Computed values

ordered Cd0.5Zn0.5Te (P3m1), +1.5% (0001) biaxial strain, out-of-plane dimension fixed | PBE+D3(BJ) | calculated band gap: 0.73 eV
K2CS3 (C2/c) | hybrid DFT (HSE06) | calculated band gap: 2.53 eV
LiBiS2 (C2/m) | r2SCAN+rVV10 | calculated band gap: 1.13 eV
wurtzite InP (P6_3mc), shear strain of +4.5% between the [11-20] and [1-100] directions | GW (G₀W₀@LDA) | calculated band gap: 0.89 eV; vs measured: InP (P63mc): band gap 1.42 eV (nanostructure, 300 K, photoluminescence)
HfTaC2 (P4/mmm) | DFT (r2SCAN) | calculated band gap: 0.00 eV
La2AgSBr5 (Cm) | DD-r2SCANH with spin-orbit coupling | calculated band gap: 3.95 eV
Hf2CP (R-3m) | DFT-PBEsol | calculated band gap: 0.00 eV
K5Cl4I (R-3m) | DFT-PBEsol | calculated band gap: 3.53 eV
Li2Ca2Se3 (R-3m) | HSE06+D3 | calculated band gap: 3.44 eV
antifluorite Li2Te, under 1.5 GPa | hybrid DFT (HSE06) | calculated band gap: 3.35 eV
SrBeSiO4 (I-4) | DD-RSH-CAM with spin-orbit coupling | calculated band gap: 9.32 eV
MgZnO2 (R3m) | DFT (LDA) | calculated band gap: 1.88 eV; vs measured: Mg0.5Zn0.5O (alloy): band gap 4.5 eV (film)